First-principles data

When 4H-silver (started as P63/mmc) is calculated with optB86b-vdW, the density of states N(E) averaged over approximately EF ± 0.2 eV is 0.276 states/eV per atom.
We ran r²SCAN on WV2 in Fd-3m and found that its density of states N(E) averaged over approximately EF ± 0.2 eV is 0.501 states/eV per atom, its Hill-averaged shear modulus GH is 99.86 GPa, its modulus of elasticity (Hill average) is 264.2 GPa, its C11 is 390.1 GPa, its C12 is 177.7 GPa and its C44 is 95.83 GPa.
We ran LDA on C15 CaNi2 in Fd-3m and found that its density of states N(E) averaged over approximately EF ± 0.2 eV is 0.853 states/eV per atom.
When ordered MoAs0.5P0.5 in P-6m2 is calculated with WC, the density of states N(E) averaged over approximately EF ± 0.2 eV is 0.414 states/eV per atom and the average Fermi velocity is 5.989 10⁵ m/s.
We ran r²SCAN on fcc Ir in Fm-3m (-3% biaxial strain in the (001) plane) and found that its density of states N(E) averaged over approximately EF ± 0.2 eV is 0.837 states/eV per atom, its average Fermi velocity is 8.576 10⁵ m/s, its intraband plasma frequency ωp (isotropic average) is 11.23 eV, its intraband plasma energy for polarisation parallel to the basal plane is 11.06 eV, its ωp ∥ c is 11.55 eV and its product of resistivity and electron mean free path, averaged over directions is 3.597 10⁻¹⁶ Ω m². Measurements on Ir (Fm-3m) find a product of resistivity and mean free path of 3.8 10⁻¹⁶ Ω m² (film, 295 K, by Fuchs' model, Fuchs-Sondheimer fit of resistivity against thickness).
When beta-molybdenum monoboride in Cmcm is calculated with GGA-PBE, the density of states N(E) averaged over approximately EF ± 0.2 eV is 0.446 states/eV per atom and the average Fermi velocity is 5.778 10⁵ m/s.
We ran rSCAN on TiOsP in P-62m (-3% biaxial strain in the (10-10) plane) (remark: doubtful: the average over energy may be far from the value at the Fermi level itself, and can even change the other way) and found that its density of states N(E) averaged over approximately EF ± 0.2 eV is 0.651 states/eV per atom.
When the (100) surface of β-tin-type indium antimonide (17.4 Å film) is calculated with GGA-PBEsol, the density of states N(E) averaged over approximately EF ± 0.2 eV is 0.434 states/eV per atom.
We ran r2SCAN+SOC on Hf2ZrCN2 in P3m1 and found that its density of states N(E) averaged over approximately EF ± 0.2 eV is 0.258 states/eV per atom.
We ran GGA-PBEsol on the (100) surface of HfSiO in P4/nmm (8.2 Å film) (remark: doubtful) and found that its density of states N(E) averaged over approximately EF ± 0.2 eV is 0.345 states/eV per atom.
When MoCu2Al in F-43m (on the lattice of NiCu2Al) is calculated with r²SCAN, the density of states N(E) averaged over approximately EF ± 0.2 eV is 0.859 states/eV per atom and the average Fermi velocity is 2.494 10⁵ m/s.
We ran LDA on Fe2Co3Ni3 in P4mm and found that its density of states N(E) averaged over approximately EF ± 0.2 eV is 0.867 states/eV per atom, its degree of spin polarisation around EF is -46.60 % and its highest spin magnetic moment among all atomic sites is 2.611 Bohr magnetons.
We ran GGA-PBEsol on germanium (at 0.5 GPa) (remark: doubtful) and found that its density of states N(E) averaged over approximately EF ± 0.2 eV is 0.016 states/eV per atom.
We ran GGA-PBE on AlB2-type scandium diboride in P6/mmm and found that its density of states N(E) averaged over approximately EF ± 0.2 eV is 0.309 states/eV per atom and its average Fermi velocity is 5.969 10⁵ m/s.
When AgCo2Ni in Pmm2 is calculated with GGA-PBE, the density of states N(E) averaged over approximately EF ± 0.2 eV is 1.171 states/eV per atom, the average Fermi velocity is 2.363 10⁵ m/s, the degree of spin polarisation around EF is -71.01 % and the highest spin magnetic moment among all atomic sites is 1.803 Bohr magnetons.
When AuCu2In in P3m1 is calculated with GGA-PBE, the density of states N(E) averaged over approximately EF ± 0.2 eV is 0.257 states/eV per atom.
When NbVN2 in P-6m2 is calculated with r2SCAN+rVV10, the density of states N(E) averaged over approximately EF ± 0.2 eV is 0.127 states/eV per atom.
We ran PW91 on TiAl2 in I4/mmm and found that its density of states N(E) averaged over approximately EF ± 0.2 eV is 0.517 states/eV per atom and its average Fermi velocity is 4.604 10⁵ m/s.
We ran LDA on In2PAs in R-3m and found that its density of states N(E) averaged over approximately EF ± 0.2 eV is 0.522 states/eV per atom and its average Fermi velocity is 7.361 10⁵ m/s.
We ran GGA-PBEsol on alpha-titanium in P6_3/mmc and found that its density of states N(E) averaged over approximately EF ± 0.2 eV is 1.068 states/eV per atom, its average Fermi velocity is 2.517 10⁵ m/s, its Hill-averaged shear modulus GH is 44.85 GPa, its modulus of elasticity (Hill average) is 119.5 GPa, its C11 is 178.2 GPa and its C12 is 91.40 GPa. Experiment gives Ti (P63/mmc) a shear modulus of 43.8 GPa (293 K, isotropic aggregate), a Young's modulus of 103 GPa (298 K, wire), a C11 of 162.4 GPa (single crystal, 300 K) and a C12 of 90 GPa (single crystal).
When tetragonal lanthanum dicarbide (-1% uniaxial strain along [110]) is calculated with r²SCAN, the density of states N(E) averaged over approximately EF ± 0.2 eV is 0.312 states/eV per atom, the average Fermi velocity is 7.719 10⁵ m/s, the intraband plasma frequency ωp (isotropic average) is 5.946 eV and the product of resistivity and electron mean free path, averaged over directions is 12.11 10⁻¹⁶ Ω m².
We ran GGA-PBE on CoW2 in Fm-3m and found that its density of states N(E) averaged over approximately EF ± 0.2 eV is 1.494 states/eV per atom and its average Fermi velocity is 3.527 10⁵ m/s.
When Ta2NbSe2Te4 in Cm (+1.5% uniaxial strain along [001], other dimensions held) is calculated with PBE+D3(BJ), the density of states N(E) averaged over approximately EF ± 0.2 eV is 0.337 states/eV per atom, the energy relative to the unstrained structure is 1.146 meV atom⁻¹ and the uniaxial stress σ (positive in tension) is 1.288 GPa.
When TiWN2 in P-6m2 (on the lattice of HfWN2) is calculated with GGA-PBE, the density of states N(E) averaged over approximately EF ± 0.2 eV is 0.136 states/eV per atom.
We ran LDA on rock-salt NbC in Fm-3m (at 4 GPa) and found that its density of states N(E) averaged over approximately EF ± 0.2 eV is 0.357 states/eV per atom and its average Fermi velocity is 8.245 10⁵ m/s.
We ran r²SCAN on hexagonal tungsten carbide in P-6m2 (at 5 GPa) and found that its density of states N(E) averaged over approximately EF ± 0.2 eV is 0.130 states/eV per atom, its intraband plasma frequency ωp (isotropic average) is 3.174 eV, its intraband plasma energy for polarisation parallel to the basal plane is 3.200 eV, its ωp ∥ c is 3.120 eV, its product of resistivity and electron mean free path, averaged over directions is 27.67 10⁻¹⁶ Ω m² and its in-plane ρλ product is 26.20 10⁻¹⁶ Ω m².
When O1-lithium titanium disulfide (-0.8% biaxial strain in the (11-20) plane) is calculated with GGA-PBE, the density of states N(E) averaged over approximately EF ± 0.2 eV is 0.530 states/eV per atom, the average Fermi velocity is 3.584 10⁵ m/s, the intraband plasma frequency ωp (isotropic average) is 3.708 eV, the product of resistivity and electron mean free path, averaged over directions is 14.74 10⁻¹⁶ Ω m², the energy relative to the unstrained structure is 0.923 meV atom⁻¹ and the mean in-plane stress σ∥ (positive = tensile) is -1.206 GPa.
We ran LDA (VWN) on B1 lanthanum monoselenide and found that its density of states N(E) averaged over approximately EF ± 0.2 eV is 0.617 states/eV per atom, its average Fermi velocity is 6.599 10⁵ m/s, its intraband plasma frequency ωp (isotropic average) is 5.448 eV and its product of resistivity and electron mean free path, averaged over directions is 11.74 10⁻¹⁶ Ω m².
We ran LDA on an ultrathin sheet of HfZrVSe6 and found that its density of states N(E) averaged over approximately EF ± 0.2 eV is 0.708 states/eV per atom, its degree of spin polarisation around EF is 40.30 % and its highest spin magnetic moment among all atomic sites is 1.552 Bohr magnetons.
We ran LDA on VWCN in R3m and found that its density of states N(E) averaged over approximately EF ± 0.2 eV is 0.440 states/eV per atom and its average Fermi velocity is 4.532 10⁵ m/s.
When L12 TiPd3 in Pm-3m is calculated with r²SCAN (remark: doubtful), the density of states N(E) averaged over approximately EF ± 0.2 eV is 0.327 states/eV per atom.
When indium in I4/mmm (+1.5% biaxial strain in the (001) plane, other dimensions held) is calculated with PBEsol+SOC, the density of states N(E) averaged over approximately EF ± 0.2 eV is 0.447 states/eV per atom and the average Fermi velocity is 14.69 10⁵ m/s.